orthorhombic YZr2Sn (Cmcm) by r²SCAN => K0 79 GPa
rhombohedral CdAl4Sb4S (R3m), nitrogen substitutional on sulfur (N_S), in the growth environment that most promotes this defect by r2SCAN+rVV10 with HSE06 band edges => ΔHf (EF = E_VBM + Eg/2) 2.91 eV
Zr5Si3 (I4/mcm) by r²SCAN => resistivity–mean free path product along the worst axis 24.9 ×10⁻¹⁶ Ω m²
tetragonal ordered Mg0.2Hg0.8Te (I-4m2), free holes by r2SCAN + spin-orbit coupling (remark: The undoped crystal's own electrons and holes change the coefficient by 10 μV/K or more up to 10¹⁹ per cm³ at 300 K, up to 10¹⁹ at 600 K and up to 10²⁰ at 900 K, and the second set's often at heavier doping and lower temperature too. Those values, of which some even have their sign reversed, hang on the gap, and on giving electrons and holes the same relaxation time. r2SCAN can close a real gap. HSE06 gives these bands a gap of 0.22 eV) => Seebeck coefficient (1e+18 cm⁻³ doping, 600 K) -62 μV K⁻¹, Seebeck coefficient (1e+19 cm⁻³ doping, 600 K) 65 μV K⁻¹, Seebeck coefficient (1e+20 cm⁻³ doping, 600 K) 156 μV K⁻¹, Seebeck coefficient (1e+21 cm⁻³ doping, 600 K) 56 μV K⁻¹
CaO2 (Pa-3) by DFT-LDA => lowest ω_opt(Γ) (< 0 if imaginary) 111.6 1/cm, mean electronic dielectric constant ε∞ 3.352, n_avg (long-wavelength limit, mean over directions) 1.831, birefringence Δn (ne − no) 0.000 [experimental value: CaO2 (tetragonal, I4/mmm): refractive index 1.895 (at 589 nm)]
monoclinic CuC2N8·H2O (C2/c) by r²SCAN => Vzz at the Cu nucleus -11.8 ×10²¹ V/m², ηQ(Cu) 0.10, modulus of the copper nuclear quadrupole coupling e²Qq/h 62.7 MHz, maximum copper nuclear quadrupole resonance (NQR) frequency 31.4 MHz, Vzz at the C nucleus -1.02 ×10²¹ V/m², ηQ(C) 0.33
(101)-oriented monoclinic Ba2Ag3InSn4 surface (C2) by r²SCAN => E_surf 0.56 J/m2
(001)-oriented monoclinic Y4In2O surface (P21/m), In-terminated, with Y beneath by r²SCAN => E_surf 1.02 J/m2
(010)-oriented orthorhombic HfBe surface (Cmcm), Hf-terminated, with Be beneath by r²SCAN => electron work function 3.39 eV
6H-perovskite Ba3CeRu2O9 by r²SCAN => effective mass of electrons 7.80 mₑ
hexagonal Ti4AuC2S (P-6m2) by r²SCAN => ηQ(C) 0.00, Vzz at the S nucleus 2.59 ×10²¹ V/m², ηQ(S) 0.00, modulus of the sulfur nuclear quadrupole coupling e²Qq/h 4.35 MHz, maximum sulfur nuclear quadrupole resonance (NQR) frequency 2.17 MHz
SiSe (Cmc21), at 600 K by r2SCAN+rVV10 => grain-interior phonon thermal conductivity parallel to a at 100 nm grain size 5.4 W/mK, b-axis lattice thermal conductivity of a single 100 nm grain 0.39 W/mK, κL along c in a single 100 nm grain 5.3 W/mK
monoclinic V9O22 (P21) by r2SCAN+U => magnetization 0.031 T
monoclinic La2MnScSe6 (P21/c) by r2SCAN+rVV10 => magnetization M 0.00 μB per atom
MgFeGe(PO4)3 (R3c), temperature: 300 by Boltzmann equation in the hybrid HSE06 => mean ratio of phonon linewidth to phonon frequency at 300 K from the Boltzmann equation with HSE06 force constants 2.64 %, proportion of lattice thermal conductivity due to interband phonon tunnelling at 300 K (Boltzmann transport, HSE06) 20.60 %
monoclinic Ca4Ga5As (Cm) by r²SCAN => largest site-resolved magnetic moment 0.03 μ_B, magnetization 0.02 T, modulus of the electron spin polarization P(EF) 38 %
monoclinic K3Dy2ErO6 (C2/m) by HSE (remark: 4f levels left out) => computed min. direct gap 5.66 eV
orthorhombic strontium stannate (Pnma), 3d core orbital of strontium, reference: strontium, in space group 225 by r²SCAN => VBM-referenced binding energy (BE) 131.03 eV, core-level shift -3.17 eV, initial-state contribution to the binding energy shift -4.92 eV, final-state contribution to the core-level shift 1.75 eV
orthorhombic PuSI (Pmmn) by r2SCAN+rVV10 => computed band gap 0.13 eV
tetragonal CeCuGa3 (I4mm) by r²SCAN => resistivity–mean free path product along the worst axis 25.4 ×10⁻¹⁶ Ω m²
trigonal Ca6N3HCl2 (P-3m1) by HSE => computed band gap 3.28 eV
monoclinic Pd2Cu3 (C2/m) by r²SCAN => real dielectric function ε1(633 nm) -9.3, imaginary part of the relative permittivity at 633 nm 17
Pm-3m Sc3InN (110) grown on Pnma lanthanum yttrium oxide (001) by r2SCAN+rVV10 (remark: this method failed a lab check: work of separation) => ideal work of separation 2.21 J/m2
triclinic C16H20N8O8Zn (P-1) by r2SCAN+rVV10 shifted to the HSE06 gap => long-wavelength refractive index 1.78, high-frequency dielectric constant ε∞ 3.18, n(589 nm) 1.85, double refraction at long wavelengths 0.497, optical anisotropy Δn (589 nm) 0.592, constringence 16
monoclinic SrMgGe2O6 (C2/c) by r²SCAN => high-frequency dielectric constant ε∞ 3.17, ε_ion 6.21, refr. index 1.78, Δn 0.031, R (below Eg) 0.079, electronic polarizability 12.5 Å³ per formula unit
monoclinic Nb2Se (C2/m) by r²SCAN => K0 128 GPa
tetragonal SrGaInS4 (P4/nbm) by HSE06+BSE => n(589 nm) with excitonic effects 2.484
stishovite (SiO2) (P42/mnm), neutral Si vacancy, 24-atom cell by r2SCAN+D3(BJ) (remark: doubtful: the moment doesn't fit the electron count, so bands are partly filled on this k-mesh) => computed maximum gap around the Fermi energy 6.309 eV, computed occupied-unoccupied gap 0.000 eV [experimental value: undoped SiO2 (P42/mnm): optical gap 8.75 eV (single crystal, 290 K, optical absorption threshold)]
Pmmn TaNi3(001) on P3121 Se(10-10) by r2SCAN+rVV10 (remark: this method failed a lab check: work of separation) => ideal work of separation 3.02 J/m2
PbAlTeO6 (P-31c) by HSE => computed band gap 0.00 eV
TlCo3O6 (C2/m) by r2SCAN+U => ΔE_hull 44 meV/atom, crystallographic density Dx 7.16 g/cm^3, energy of formation including the spin-orbit interaction -1.079 eV per atom
tetragonal CuBO2 (I-42d), nickel substitutional on copper (Ni_Cu), in the growth environment that most promotes this defect by r2SCAN with HSE06 band edges => defect formation energy at the valence band maximum (q = +1) -0.67 eV, defect formation energy at the valence band maximum (q = 0) 0.88 eV, defect formation energy at the valence band maximum (q = -1) 4.27 eV